Simulation summary

| crystal | symmetry | functional | isochoric heat capacity (50 K) [J/(mol K)] | isochoric heat capacity (100 K) [J/(mol K)] | isochoric heat capacity (200 K) [J/(mol K)] | isochoric heat capacity (298 K) [J/(mol K)] | isochoric heat capacity (600 K) [J/(mol K)] | isochoric heat capacity (1000 K) [J/(mol K)] | experiment |
|---|---|---|---|---|---|---|---|---|---|
| CuAu-ordered In0.5Al0.5As | - | r2SCAN+rVV10 | 14.0 | 28.4 | 41.6 | 45.8 | 48.8 | 49.4 | - |
| B1 SrTe | - | r2SCAN+rVV10 | 27.0 | 42.0 | 47.6 | 48.8 | 49.6 | 49.8 | - |
| MnInCrS4 | Imma | r2SCAN | 32.2 | 85.4 | 140.0 | 157.5 | 170.1 | 172.9 | - |
| Ca6RuO8 | Fm-3m | r2SCAN | 27 | 111 | 246 | 304 | 354 | 368 | - |
| RuAl2 | Fddd | r2SCAN | 6.6 | 27.3 | 54.0 | 63.9 | 72.0 | 73.8 | heat capacity = 62.01 J/(mol K) (orthorhombic TiSi2 type, ceramic, 300 K, laser flash) |
| Li2PdGa | F-43m | r2SCAN | 23.6 | 48.8 | 76.8 | 87.6 | 96.4 | 98.4 | - |
| Ba2Mg2As2O | C2/m | r2SCAN | 58.1 | 107.1 | 147.0 | 160.3 | 170.8 | 172.9 | - |
| NiAuF6 | R-3 | r2SCAN+U | 32.8 | 83.2 | 142.4 | 168.0 | 190.4 | 196.0 | - |
| CdGeAsP | I212121 | r2SCAN | 30.0 | 57.6 | 83.6 | 91.6 | 97.6 | 98.8 | - |
| Sr3WO6 | R-3 | r2SCAN | 39 | 96 | 167 | 202 | 235 | 244 | - |
| low-temperature 2H-BaMnO3 | - | r2SCAN+U | 20.5 | 42.0 | 77.0 | 96.5 | 116.0 | 121.5 | - |
| wurtzite ZnO | - | r2SCAN | 8.0 | 18.0 | 32.4 | 39.8 | 47.0 | 48.8 | heat capacity = 40.2 J/(mol K) (wurtzite, 298 K) |
| Ca2WO5 | C2 | r2SCAN | 24.8 | 64.8 | 122.4 | 152.8 | 184.0 | 193.6 | - |
| Sr3Fe3TaSi2O14 | P321 | r2SCAN+U | 87 | 198 | 338 | 421 | 522 | 552 | - |
| Cs2Te | Pnma | r2SCAN+rVV10 | 59.7 | 70.5 | 73.8 | 74.4 | 74.7 | 74.7 | - |
| Y3InO | Pm-3m | r2SCAN | 40.0 | 79.5 | 107.5 | 116.0 | 122.5 | 124.0 | - |
| Ni2FeRhO6 | R3 | r2SCAN+U | 15 | 63 | 148 | 191 | 232 | 243 | - |
| LaMoO4 | C2/c | r2SCAN+U | 20.4 | 54.0 | 96.6 | 117.6 | 139.8 | 145.8 | - |
| Na2Fe2OSe2 | I4/mmm | r2SCAN | 47.6 | 108.5 | 149.8 | 162.4 | 171.5 | 173.6 | - |
| Na3VOS3 | Cmc21 | r2SCAN | 51.2 | 108.0 | 156.0 | 174.4 | 192.0 | 196.8 | - |
| MgZn2Se3 | Cc | r2SCAN | 47.4 | 94.8 | 130.8 | 140.4 | 147.0 | 148.8 | - |
| Cu3AsSe3S | Cm | r2SCAN | 68.8 | 132.8 | 176.8 | 188.8 | 196.8 | 198.4 | - |
| La3SbN2 | Pmmn | r2SCAN | 52.8 | 90.0 | 123.6 | 135.6 | 145.8 | 148.2 | - |
| Li2O2 | Pnma | r2SCAN | 3.6 | 20.8 | 55.2 | 73.2 | 91.6 | 96.4 | Li2O2 (P63/mmc): heat capacity = 16.88 cal/(mol K) (298 K) |